Simulation summary

ScHfTaO6 (space group Pbcn), (0 1 0) slab, against: SiC; r²SCAN (remark: from the mean of two faces 0.5 eV apart; about 0.9 eV more on a face of like energy); surface IE (semilocal DFT) 7.28 eV; surface electron affinity E_ea calculated with a semilocal XC functional 2.71 eV
Sc3Zr3TiN8 (space group R-3m); r²SCAN; density of states at the Fermi level 0.12 per eV per atom
HfTiMnCo (space group P4mm); r²SCAN; bulk modulus 168 GPa
YBi2ScO6 (space group R3); r²SCAN; frequency of the most intense Raman mode 76 1/cm; area percentage of the strongest Raman peak 26; absolute Raman scattering efficiency of the strongest line 920 ×10⁻⁹ per cm per sr; Raman scattering efficiency dS/dΩ summed over all modes 3600 ×10⁻⁹ per cm per sr; mean ε_∞ 5.17
Mg3Ni2Pd (space group P4/mmm); r²SCAN; net spin moment 0.08 μB per atom
KAcTiS4 (space group P21/m); r²SCAN+rVV10; zz component of the K electric-field-gradient tensor in its principal axis system 0.43 ×10²¹ V/m²; asymmetry parameter η of the K EFG tensor 0.01; K quadrupolar coupling constant C_Q (absolute value) 0.624 MHz; highest K NQR frequency 0.312 MHz; zz component of the Ac electric-field-gradient tensor in its principal axis system 18.4 ×10²¹ V/m²; asymmetry parameter η of the Ac EFG tensor 0.58
anti-CdI2-type Ti2O, (01-11) slab, Ti termination above O; r²SCAN; direction-averaged surface stress (tensile positive) 2.6 N/m
Gd8Sc8W7TeO48 (space group P1); r²SCAN; density 7.10 g/cc; signed distance to the hull of all other phases (positive above) -9 meV/atom; crystal binding energy relative to isolated atoms 6.78 eV per atom
C9H16ClNO5 (space group P-1); r²SCAN+rVV10; energy above hull (E_hull) 124 meV/atom; crystal binding energy relative to isolated atoms 4.50 eV per atom; density 1.49 g/cc
Ba4Ga2O7 (space group P21/c); r²SCAN; highest lattice vibrational frequency 697 1/cm; highest zone-centre LO frequency 697 1/cm; mean phonon frequency 256 1/cm; Debye temperature from the first moment of the phonon density of states 491 K; maximum phonon gap 151 1/cm; zero-point energy 47.6 meV/atom
NaCaPt2P2 (space group Pmc21); r²SCAN; mean atoms-in-molecules (AIM) basin volume for Na 9.0 Å3; mean atoms-in-molecules (AIM) basin volume for Ca 13.2 Å3; mean atoms-in-molecules (AIM) basin volume for Pt 25.9 Å3; mean atoms-in-molecules (AIM) basin volume for P 21.8 Å3
Sc3BSn (space group Pm-3m); LDA; V/N 18.8 Å³ per atom; vs experimental value: volume = 19.10 Å³/atom (diffraction)
ScMnCoSi2 (space group I-4m2); r²SCAN; zz component of the Sc electric-field-gradient tensor in its principal axis system -0.31 ×10²¹ V/m²; asymmetry parameter η of the Sc EFG tensor 0.00; Sc quadrupolar coupling constant C_Q (absolute value) 1.66 MHz; highest Sc NQR frequency 0.356 MHz; zz component of the Mn electric-field-gradient tensor in its principal axis system 1.54 ×10²¹ V/m²; asymmetry parameter η of the Mn EFG tensor 0.00
In5Ga6Sn (space group C2/m); r²SCAN; unscreened plasma energy of the conduction electrons 9.33 eV; minimum unscreened ħω_p over polarizations 8.81 eV; lowest bulk plasmon energy 12.29 eV; localised surface plasmon Q factor (−ε_1/ε_2) for 633 nm light 2.1; percentage of solar radiation absorbed by an opaque slab 10 %; T_vis of a 10 nm film 11 %
CaMn2Bi2 (space group P21/m), (001) surface, ending in Bi over Mn, from the bulk band edges; r²SCAN; surface ionization energy 4.32 eV
In2Se3 (space group I41md); r²SCAN+rVV10; energy above hull (E_hull) 46 meV/atom; crystal binding energy relative to isolated atoms 3.31 eV per atom; density 4.67 g/cc; vs experimental value: In2Se3 (orthorhombic): density = 5.67 g/cm³; In2Se3 (phase not stated): cohesive energy = 3.05 eV per atom (heats of formation)
Ag3Ga3SiSe8 (space group P-4); r²SCAN+SOC; intrinsic σ/τ along the a axis at 900 K 0.0010 ×10¹⁸ per Ω m s; c-axis electrical conductivity per relaxation time σ/τ of the undoped material at 900 K 0.00079 ×10¹⁸ per Ω m s
C12H13F3N2O5 (space group P1); r²SCAN+rVV10; conduction-band effective mass along a 1.3 m0; conduction-band effective mass 12° off the ac-plane normal 14 m0
Ta6Cr5Ru (space group Immm); r²SCAN+SOC; spin magnetization μ₀M 0.20 T
AgBO2 (space group Cc); r²SCAN; specific heat at constant volume at 298 K 0.426 kJ/(kg K)
CePaN2Te (space group I4mm); r²SCAN; ab-plane hole mass 45 m0; hole effective mass along c 22 m0
C8H24N2O4S (space group P42/nmc); r²SCAN+rVV10; energy above hull (E_hull) 127 meV/atom; crystal binding energy relative to isolated atoms 4.01 eV per atom; density 1.37 g/cc
IrPt2Zn5 (space group I4/mmm); r²SCAN; color coordinate L* 82; redness (a*) 0.00; CIELAB yellow-blue coordinate b* 9; chroma C* 9
Y12Cu5Sb (space group Immm), (1 0 1) slab; r²SCAN; specific surface energy 1.02 J/m²